We ran r²SCAN on BaNpTiO6 (P-31c) and found that its energy above hull is 44 meV/atom, its cohesive energy is 6.38 eV/atom, its density is 5.94 g/cm³ and its formation energy with spin-orbit coupling is -3.289 eV/atom.

When CO2 (R-3c) is calculated with r²SCAN+rVV10, the volume is 13 Å³ per atom. Experiment gives CO2 (Pa-3) a volume of 14.82 Å³/atom (150 K, diffraction).

We ran r²SCAN+rVV10 on amorphous In51Si26Sn23 oxide (remark: a learned potential made the glass) and found that its Cahill-Pohl minimum thermal conductivity at 300 K is 0.92 W/(m K), its Cahill-Pohl minimum thermal conductivity at high temperature is 1.0 W/(m K), its longitudinal speed of sound is 4.96 km/s and its transverse speed of sound is 2.61 km/s.

We ran r²SCAN on TiZrN2 (C2/m) (uniaxially strained by +0.8% along [010]) and found that its density of states within about 0.4 eV of the Fermi level is 0.388 states/eV per atom, its energy relative to the unstrained cell is 0.788 meV/atom and its uniaxial stress, positive in tension is 3.018 GPa.

We ran r²SCAN on YZr3Zn4 (R-3m) and found that its states at the Fermi level per eV per atom of its element (Y 4d) is 1.06, its states at the Fermi level per eV per atom of its element (Zr 4d) is 1.01 and its states at the Fermi level per eV per atom of its element (Zn 3d) is 0.012.

We ran r²SCAN on a neutral Ti-site vacancy (V_Ti) (site 2 of 2) in Ti3CrN4 (R-3m) (supercell size: 32 atoms, reference: pure elements) (remark: doubtful) and found that its defect formation energy is 3.4 eV.

When ScPd2Ga2 (Pmmn) is calculated with r²SCAN, the mean Bader basin volume (Sc) is 11.7 Å³, the mean Bader basin volume (Pd) is 20.3 Å³ and the mean Bader basin volume (Ga) is 15.5 Å³.

We ran r²SCAN with spin–orbit coupling on electrons in La3Si2O8Cl (C2/c) (remark: The electrons are so heavy that they may hop rather than move in bands, which the calculation assumes) and found that its Seebeck coefficient at 900 K (doping 1e+18 per cm³) is -868 μV/K, its Seebeck coefficient at 900 K (doping 1e+19 per cm³) is -669 μV/K, its Seebeck coefficient at 900 K (doping 1e+20 per cm³) is -471 μV/K and its Seebeck coefficient at 900 K (doping 1e+21 per cm³) is -271 μV/K.

When monoclinic GaAlO3 (C2/m) is calculated with r²SCAN, the electron mass (at 13° from c) is 0.32 m_e, the electron mass (at 13° from the normal to the bc plane) is 0.37 m_e and the electron mass (along b) is 0.38 m_e.

When Nb2Mn3Ni (P6_3/mmc) is calculated with r²SCAN with spin–orbit coupling, the magnetic anisotropy constant is 1.35 MJ/m³.

When As substituting for Se (next to 3 Cd and 1 Mg) in MgCd5S2Se4 (R3) (1 in 8) is calculated with r²SCAN+D3(BJ) (remark: doubtful: it includes the strain energy of another functional's geometry), the substitution energy is 2.5 eV.

When the F-F pair (F_i–F_i) in wurtzite GaN (P6_3mc) is calculated with HSE (remark: the host may rearrange around F_i–F_i(+2); a lower state of F_i–F_i(+2) may be missing; shallow levels aren't counted), the highest stable charge is 2 e.